Computed values

| Formula | Space group | Theory | Remark | Result | expt. |
|---|---|---|---|---|---|
| SrTh₂H₆ | Immm | DFT (r2SCAN) | - | modulus of rigidity (G) 37 GPa; modulus of elasticity 96 GPa | - |
| ilmenite CdTiO₃ | - | r2SCANh | without LO-TO splitting | top zone-centre optical mode 708 cm-1 | highest zone-centre phonon 694 cm⁻¹ (powder, Raman spectroscopy) |